In the lab, AlCu (C2/m) shows a volume of 14.03 Å³/atom (diffraction). At the r2SCAN meta-GGA level, eta2-AlCu (C2/m) shows a V/N of 13.7 Å3/atom.